How well do first-principles methods describe zircon-type LuPO4?

C66: calculated: PBE 23 GPa; HSE06 23.4 GPa; BLYP 24.2 GPa; LAK 24.2 GPa; rev-vdW-DF2 22.5 GPa; PBEsol 23.1 GPa; B3LYP 24.6 GPa; PBE0 23.3 GPa; r2SCAN 24 GPa; MS2 22.4 GPa; SCAN 23.4 GPa; HSEsol 23.2 GPa; LDA 24.2 GPa; optB86b-vdW 22.2 GPa | measured: 21.7 GPa (Brillouin scattering)
C12: calculated: PBEsol 32.76 GPa; HSE06 30.5 GPa; LDA 40.3 GPa; optB86b-vdW 31.7 GPa; vdW-DF3-opt2 31.8 GPa; revPBE+D3 28.3 GPa; PBE0 30.5 GPa; r2SCANh 33.3 GPa; PBE+D3 30.3 GPa; PBE 28.3 GPa; r2SCAN+D3 34 GPa; r2SCAN 33.3 GPa; B3LYP 28.1 GPa; vdW-DF2 25.7 GPa | measured: 36 GPa (Brillouin scattering)
C11: calculated: PBE0 284 GPa; optB86b-vdW 295 GPa; HSEsol 312 GPa; PBEsol 293.9 GPa; B3LYP 270 GPa; LAK 322 GPa; BEEF-vdW 245 GPa; HSE06 281 GPa; vdW-DF-cx 296 GPa; PBE 254 GPa; LDA 332 GPa; r2SCAN+rVV10 321 GPa; r2SCAN 305 GPa; RPBE 214 GPa | measured: 320 GPa (Brillouin scattering)
Formation energy: calculated: vdW-DF3-opt2 -3.154 eV/atom; MACE-MPA-0+D3(BJ) (machine-learned potential) -3.313 eV/atom; HSEsol -3.243 eV/atom; SCAN -3.275 eV/atom; optB88-vdW -3.19 eV/atom; vdW-DF -3.01 eV/atom; LDA -3.325 eV/atom; rVV10 -3.101 eV/atom; PBE0 -3.15 eV/atom; N12 -3.062 eV/atom; r2SCAN -3.261 eV/atom; PBEsol -3.103 eV/atom; PBE -2.96 eV/atom; r2SCAN+D3 -3.301 eV/atom | measured: -1956 kJ/mol, or -3.378 eV/atom (formation enthalpy, powder, 298.15 K, oxide-melt solution calorimetry)
Thermal expansion at 300 K: calculated: r2SCAN 4.501 10⁻⁶/K; PBEsol, quasi-harmonic to first order 4.3 10⁻⁶/K; PBEsol, fully quasi-harmonic 4.4 10⁻⁶/K; r2SCAN, quasi-harmonic to first order 4.8 10⁻⁶/K; PET-OMAD-S (machine-learned potential) -1.224 10⁻⁶/K; PBEsol 4.53 10⁻⁶/K | measured: 6.44 10⁻⁶/K (zircon, 298 to 1273 K, average over axes, high-temperature XRD); 6.2 10⁻⁶/K (zircon, 293 to 1273 K, dilatometer)
Heat capacity at 300 K: calculated: PBEsol 101 J/(K mol LuPO4); PET-OMAD-S (machine-learned potential) 104 J/(K mol LuPO4); PBEsol, quasi-harmonic to first order, at constant pressure 101.4 J/(K mol LuPO4); r2SCAN, quasi-harmonic to first order, at constant pressure, with the electrons' part, if any 99.6 J/(K mol LuPO4); r2SCAN 99.12 J/(K mol LuPO4) | measured: 99.72 J/(mol K) (heat capacity, 298.15 K, fit to adiabatic and drop calorimetry)